With DFT-PBE, we obtain for ZrMoP [P6̄2m] a net magnetic moment μ of 0.00 μB per atom.
With DFT-PBEsol, we obtain for N substituting for O (3-fold site) in NaLiNb2O6 [R3] (16.7% N) an a of 5.412 Å, a lattice constant c of 13.81 Å, a mean dopant-site bond length (CN = 3) of 2.189 Å and a relative variation of the volume per atom of 3.458 %.
Calculations on ordered InSb₀.₇₅P₀.₂₅ [P4̄3m] with DFT-PBE (remark: doubtful: it includes the strain energy of another functional's geometry) yield an energy relative to the composition-weighted average of InP and InSb in their F4̄3m forms of 35.44 meV per atom.
Calculations on antifluorite Li₂Te (+2.4% uniaxial strain along [111]) with GW (G0W0 from PBE) yield a theoretical band gap of 3.69 eV.
With r2SCAN+U+rVV10, we obtain for K3NaFeCl6 [C2/m] (remark: the magnetic order is undecided) a net magnetic moment μ of 0.36 μB per atom.
Calculations on PrIr₂B₂ [Fddd] with DFT-PBE (remark: 4f moments left out) yield a net magnetic moment μ of 0.00 μB per atom.
With DFT (r2SCAN), we obtain for ThCr2Si2-type BaRu₂As₂ an a of 4.164 Å, a lattice constant c of 12.40 Å, a density of 7.556 g/cm^3 and a mean NN distance of 2.632 Å. As measured, it has a = 4.152, c = 12.25 Å (ThCr2Si2-type tetragonal, 300 K, powder XRD).
With DFT (r2SCAN), we obtain for CaC2-I [I4/mmm] (+1.5% uniaxial strain along [110]) a mean transverse strain ε_trans of -0.180 %.
With DFT-PBEsol, we obtain for ZrAg [P4/nmm] (on the lattice of TiAg) a near-Fermi-level density of states (DOS, window half-width ≈ 0.2 eV) of 0.565 states/eV per atom, a mean Fermi velocity ⟨v_F⟩ of 4.197 10⁵ m/s, a polarization-averaged intraband plasma energy of 5.136 eV, an in-plane Drude plasma frequency of 5.381 eV, a Drude plasma frequency for light polarized along c of 4.605 eV and a direction-averaged resistivity scaling figure of merit (ρ_0λ) of 12.18 10⁻¹⁶ Ω m².
Calculations on CsLi(N3)2 [P21/c] with r2SCAN+rVV10 yield a V/N of 17.7 Å3/atom.
With hybrid DFT (HSE06), we obtain for Cs₂YInF₆ [Fm3̄m] a theoretical band gap of 4.76 eV.
With hybrid DFT (HSE06), we obtain for ordered Cs₀.₂₅Rb₁.₇₅O [R3m] a theoretical band gap of 1.56 eV.
Calculations on KWO₂N [Pmc2₁] with r2SCAN+rVV10 yield a density of 6.89 g/cm^3, a signed distance to the hull of all other phases (positive above) of 35 meV per atom and a cohesive energy (E_coh) of 5.76 eV atom⁻¹.
Calculations on Ba3Rh4Pb4 [I-43m] with DFT-PBEsol yield an electrical resistivity of a square nanowire 8 nm wide at 300 K of 171.5 μΩ·cm.
Calculations on zinc blende Si₀.₅Ge₀.₅ [F4̄3m] (-1.5% biaxial strain in the (001) plane, other dimensions held) with DFT (r2SCAN) yield a direction-averaged hole mass m_h (harmonic mean) of 0.166 m₀, an energy relative to the unstrained structure of 6.210 meV per atom and a mean in-plane stress (negative in compression) of -3.174 GPa.
With DFT (r2SCAN), we obtain for KFeCoAs2 [I-4m2] a density of 4.86 g/cm^3, a signed distance to the hull of all other phases (positive above) of 20 meV per atom, a cohesive energy (E_coh) of 3.57 eV atom⁻¹ and an electronic density of states at the Fermi level N(E_F) of 0.17 per eV per atom.